First-principles data

compound	space group	case	functional	remark	mean atomic volume [Å³/atom]	experiment
1T-Se2Sn	-	uniaxial strain ∥ [11-20]: +4.5%	PET-OMat-S+D3(BJ) (machine-learned potential)	doubtful: it relaxed to a cell whose proportions differ from the given one's by over 8%	25	unstrained Se2Sn (P-3m1): volume = 25.64 Å³/atom (diffraction)
HfPd	Cmcm	-	r2SCAN meta-GGA	-	18	-